ternary skutterudite Ge3Ir2S3, oxygen-on-sulfur substitution, site 18f at 0.03 0.19 0.83 by r2SCAN with HSE06 band edges → N_unpaired (q = 0) 0.00, N_unpaired (q = -1) 1, N_unpaired (q = -2) 0.00
melt-quenched amorphous AsTe (atomic ratio As:Te = 46:54) by r2SCAN+rVV10 (remark: a learned potential made the glass) → electronic dielectric constant ε_el 15.8, static relative permittivity 26.5
MgAg2GeS4 in P-42m by r²SCAN → theoretical density 4.090 g/cc, mean nearest-neighbour distance 2.344 Å, lattice parameter a 5.504 Å, c 5.909 Å, ⟨d⟩ from the Ge site to its 4 NNs 2.239 Å
AgIn5Te8 in C2 by r2SCAN+rVV10 → energy above hull (E_hull) 0.0 meV per atom, cohesion energy 3.00 eV atom⁻¹, theoretical density 5.78 g/cc, E_form (SOC) -0.397 eV atom⁻¹ [measured: AgIn5Te8 (P-42m): formation enthalpy -507.1 kJ/mol (powder, 298 K, solid-state EMF at 420-489 K)]
LuY3S4 in C2/m by r²SCAN → ⟨q_Bader⟩(Lu) 1.76 e, ⟨q_Bader⟩(Y) 1.70 e, ⟨q_Bader⟩(S) -1.72 e
LiFe2B2 in I4/mmm by GGA-PBEsol → theoretical density 4.983 g/cc, mean nearest-neighbour distance 2.028 Å, lattice parameter a 3.331 Å, c 8.424 Å, ⟨d⟩ from the Li site to its 16 NNs 2.598 Å
Ge2SiAs3 in C2/m by r2SCAN+rVV10 → E_form -0.07 eV atom⁻¹
trigonal tellurium in P3121, on the r2SCAN+rVV10 structure by HSE → calculated energy band gap 0.60 eV [measured: band gap 0.33 eV (hexagonal)]